Simulation summary

DFT-r2SCAN run on AgCdVO4 in Pnma finished: volume = 13.4 Å³/atom; vs lab value: volume = 13.29 Å³/atom (diffraction)
DFT (LDA) run on FeRu2Ga in Fm-3m, at 6 GPa finished: volume = 12.3 Å³/atom
DFT-HSE06 run on disodium trisulfide in Fdd2 finished: volume = 26.8 Å³/atom
DFT-HSE06 run on CrAuPd6 in P4/mmm (remark: not the ground state) finished: volume = 15.3 Å³/atom